Sc4HfTiO10 (space group Cm), Hg substituting for Sc (site 1 of 4), 1 in 12 by LDA -> theoretical largest spacing between adjacent energy levels near the Fermi level 2.570 eV, theoretical highest occupied to lowest unoccupied eigenvalue gap 0.273 eV
InGaAlSb3(1 0 0) surface (space group Imm2, No. 44) by r2SCAN+rVV10 -> E_surf 0.65 J m⁻²
scheelite-type CaMoO4 (space group I41/a, No. 88) by r2SCAN -> Ca RMS displacement per axis at 298 K 0.085 Å, Mo RMS displacement per axis at 298 K 0.075 Å, O RMS displacement per axis at 298 K 0.097 Å
BaSr6Ir (space group C2/c, No. 15) by r2SCAN -> elastic constant C44 7.5 GPa, elastic constant C55 6.5 GPa, elastic constant C66 5.8 GPa, elastic constant C15 -3.4 GPa, elastic constant C25 1.0 GPa, elastic constant C35 2.1 GPa
AgCuS (space group Cmcm, No. 63), (001)-plane biaxial strain: -3%, cell clamped out of plane by WC (remark: doubtful: the gap is so narrow that the bands may be crossed or inverted) -> theoretical minimum vertical band gap 0.215 eV; vs measured: unstrained AgCuS (room-temperature orthorhombic (beta), Cmc21): band gap = 1.25 eV (powder, 300 K, diffuse reflectance)
Er2OS2 (space group P21/c) by r2SCAN -> ρ 7.40 g/cc, E_hull (compound itself excluded from the hull) 16 meV atom⁻¹
SrS2 (space group C2/c, No. 15) by PBEsol (remark: doubtful) -> mean high-frequency relative permittivity 6.149, long-wavelength index of refraction (isotropic average) 2.480
ordered Mg0.5Zn0.5Se (space group Pmc21, No. 26), temp. 300 K by r2SCAN+rVV10 -> a-axis phonon thermal conductivity κph 13 W/m·K, lattice thermal conductivity along the b axis 11 W/m·K, κ_lat (c axis) 12 W/m·K
Ca2Al2Se5 (space group P-3m1, No. 164) by r2SCAN+rVV10 -> B0 37 GPa
beta-AuSe (space group C2/m), +0.5% uniaxial strain along [001] by r2SCAN+D3(BJ) (remark: without LO-TO splitting) -> highest optical phonon frequency at Γ 228 cm-1
Ca2Pd3InGe4 (space group P-4m2, No. 115) by r2SCAN -> unsigned quadrupole coupling constant (QCC) of In 67.9 MHz, highest-frequency In NQR line 11.3 MHz
Tl3SiTe3 (space group P-1) by r2SCAN+rVV10 -> 6s-projected electron count per Tl site in the occupied bands 1.9, centre of gravity of the occupied Tl 6s states with respect to the top of the valence band -4.97 eV, 6p-projected electron count per Tl site in the occupied bands 1.1, 3p-projected electron count per Si site in the occupied bands 2.6, 5s-projected electron count per Te site in the occupied bands 1.7, centre of gravity of the occupied Te 5s states with respect to the top of the valence band -10.67 eV
BaBiO2(NO3) (space group Cm) by r2SCAN shifted to the HSE06 gap -> long-wavelength limit of the optical refractive index n∞ 1.87, electronic dielectric constant 3.49, refractive index at 589 nm 1.92, static electronic birefringence 0.028, birefringence Δn at 589 nm 0.036, νd 24
CuMg2GaSe4 (space group I-42m, No. 121), point defect V_{Ga} by r2SCAN with HSE06 band edges -> unpaired-electron count n_unp at a net charge of +2 1, unpaired-electron count n_unp at a net charge of +1 0.00, unpaired-electron count n_unp at a net charge of -1 2, unpaired-electron count n_unp at a net charge of -2 1, unpaired-electron count n_unp at a net charge of -3 0.00
Zr4TiNb3Ge4 (space group I-42m, No. 121) by r2SCAN+SOC (remark: doubtful) -> ZrTiGe–ZrNbGe mixing energy (P4/nmm endmembers as reference) -1.766 meV atom⁻¹
Cu2CoSeO6 (space group C2/c, No. 15) by r2SCAN+U -> EFG tensor eigenvalue Vzz for Cu -12.3 ×10²¹ V/m², asymmetry parameter η of the Cu EFG tensor 0.14, unsigned quadrupole coupling constant (QCC) of Cu 65.6 MHz, highest-frequency Cu NQR line 32.9 MHz, EFG tensor eigenvalue Vzz for Co 10.3 ×10²¹ V/m², asymmetry parameter η of the Co EFG tensor 0.46